First-principles data

compound	space group	case	expt.	theory	remark	result
a-Zr₂₆.₃Si₇O₆₆.₇	-	-	-	r2SCAN+rVV10	a learned potential made the glass	average Z*(O) -2.40 e; average Z*(Si) 3.57 e; average Z*(Zr) 5.11 e
CaMgAuIn	Cmc2₁, orthorhombic	-	-	r2SCAN meta-GGA	-	λ at the reflectance dip 620 nm; dip reflectance 53 %
SrGa₂GeO₆	C2/c, monoclinic	-	-	r2SCAN meta-GGA	-	effective mass of electrons 0.38 m₀
La₃PuO₈	Cmcm, orthorhombic	-	-	r2SCAN meta-GGA	-	minimum Pu–O interatomic distance 1.96 Å; minimum La–O interatomic distance 2.35 Å
Mg2Ag9Zn	P4/mmm	-	-	r2SCAN meta-GGA	-	calculated band gap 0.0 eV
TlCuZrTe₂S	Cmcm, orthorhombic	-	-	r2SCAN+rVV10	-	λ at the reflectance dip 440 nm; dip reflectance 38 %
TiCrCo	Amm2, orthorhombic	-	-	r2SCAN meta-GGA	-	dNN(Co–Co) 2.32 Å; dNN(Cr–Cr) 2.33 Å; minimum Cr–Co interatomic distance 2.34 Å; minimum Ti–Co interatomic distance 2.74 Å; minimum Ti–Cr interatomic distance 2.76 Å
Ac2ScMoO6	P21/c	-	-	HSE06 hybrid DFT	-	max abs(m) in Mo atomic spheres 1.67 μB
CaV₂O₆	C2/c, monoclinic	-	-	r2SCAN meta-GGA	-	average QTAIM atomic volume of Ca 12.2 Å3; average QTAIM atomic volume of V 7.6 Å3; average QTAIM atomic volume of O 18.2 Å3
Cd₄ZnHgSe₅Te	Cm, monoclinic	-	-	PET-OMat-S (machine-learned potential)	-	volume per atom 30 Å^3/atom
Zr₃SnO₈	I4̄2m, tetragonal	positive charge carriers (holes)	-	HSE06 with spin–orbit coupling	-	thermopower at 900 K for a doping level of 1e+18 cm⁻³ 882 uV/K; thermopower at 900 K for a doping level of 1e+19 cm⁻³ 684 uV/K; thermopower at 900 K for a doping level of 1e+20 cm⁻³ 486 uV/K; thermopower at 900 K for a doping level of 1e+21 cm⁻³ 290 uV/K
half-Heusler TiNiSb	-	-	volume = 16.87 Å³/atom (diffraction)	r2SCAN+rVV10	-	volume per atom 17 Å^3/atom
Ni₉S₈	Fm3̄m, cubic	-	-	r2SCAN meta-GGA	-	CIELAB lightness L* 80; color coordinate a* -5; b* 2; C* 6
CoPt₂(101) surface	I4/mmm, tetragonal	terminated by Pt over Pt	-	r2SCAN meta-GGA	-	work function 5.0 eV
Rb₃Ca₂PaS₆	C2/m, monoclinic	-	-	r2SCAN+rVV10	-	me* (DOS) 21 m₀; effective density of states for electrons at T = 300 K 2.5e+21 cm^-3; energy difference between the first and second conduction bands 0.17 eV; hole effective mass mp* 3.5 m₀; hole DOS mass mdh 6.4 m₀; valence-band effective DOS at 300 K 4e+20 cm^-3
ZrCu2Zn10	Fmmm	-	-	r2SCAN meta-GGA	-	(ρλ)_max (worst transport axis) 18.9 ×10⁻¹⁶ Ω m²
CoIr₇	Fm3̄m, cubic	v_{Co}[0] defect, Co-rich	-	r2SCAN meta-GGA	-	ΔEf 1.6 eV
cuprite (Cu₂O)	-	sheared by +4.5% between the [110] and [001] axes	-	DFT (PBEsol)	-	wavenumber of the lowest-lying optical phonon at the Brillouin zone centre (negative if imaginary) 65.48 cm⁻¹
C10H7BrN2O2	P-1	-	-	r2SCAN+rVV10	-	shear modulus of elasticity 4.6 GPa; modulus of elasticity in tension 12.2 GPa; Poisson's ratio (μ) 0.33; calculated density 1.90 g/cc; bulk modulus 11.2 GPa; universal anisotropy index A^U 9.7
Mg₂Pd₂Pt₃	C2/m, monoclinic	-	-	r2SCAN meta-GGA	-	elastic stiffness constant C46 -2.3 GPa
C₁₈H₁₂Br₂O₂	P2₁, monoclinic	-	-	HSE06 hybrid DFT	-	calculated minimum direct band gap 2.85 eV; calculated band gap including spin-orbit coupling 2.56 eV
Hf₂GaSb₃	P4̄m2, tetragonal	-	-	Eliashberg theory (on r2SCAN's linear response, with PBEsol's spin-orbit correction)	-	Sommerfeld constant from r2SCAN with any spin-orbit coupling correction included 7.87 mJ/(mol K²); Tc (anisotropic Eliashberg, r2SCAN, any SOC correction included) 1.1 K; electron-phonon coupling constant λ 0.496; Tc from the isotropic Eliashberg equations using r2SCAN with any SOC correction applied 1.0 K; clean-limit λL (r2SCAN, SOC-corrected where applicable) 62 nm; ξ_clean (r²SCAN, incl. spin-orbit coupling correction, if any) 543 nm
C₂₀H₄F₁₀O₆	P2₁/c, monoclinic	Cl_{F} defect, Wyckoff position 4e (0.1, 0.03, 0.67), at the chemical potential limit most favorable to the defect	-	r2SCAN+rVV10 with HSE06 band edges	-	formation energy at the VBM for charge state 0 0.08 eV
MnRu₃Co₂	Amm2, orthorhombic	-	-	DFT (PBEsol)	-	calculated density 11.18 g/cc; nearest-neighbor distance averaged over all atoms 2.502 Å; a-axis lattice constant 4.069 Å; lattice parameter b 2.602 Å; cell parameter along the c axis 13.36 Å; mean bond length between the Ru site and its 8 nearest neighbours 2.535 Å